Atomic electron affinity
- lutetium: 0.24 eV
- hafnium: 0.18 eV
- tantalum: 0.33 eV
- tungsten: 0.82 eV
- rhenium: 0.060 eV
- osmium: 1.08 eV
- iridium: 1.56 eV
- platinum: 2.13 eV
- gold: 2.31 eV
- mercury: no stable anion